Simulation summary

Q: What does optB88-vdW give for HfZrCu₂Ga₂ (No. 187)?
A: The density of states within about 0.4 eV of the Fermi energy is 0.675 states/eV per atom.

Task: estimate the r²SCAN+rVV10 result for Ta2NbPtS8 (Pmm2).
Answer: density of states within about 0.4 eV of the Fermi energy 0.518 states/eV per atom

Q: What does HSE06 give for Heusler TiCo₂Al (remark: doubtful)?
A: The density of states within about 0.4 eV of the Fermi energy is 0.244 states/eV per atom, the spin polarisation of the electronic states near the Fermi level is 69.72 % and the maximum local spin moment is 1.087 μ_B.
Experiment gives it an ordered moment of 0.35 μB (for Co).

Q: What does PBEsol give for a Nb dopant on a Ta site in Ta₃Cu (No. 223) (1/24 substitution)?
A: The density of states within about 0.4 eV of the Fermi energy is 1.118 states/eV per atom.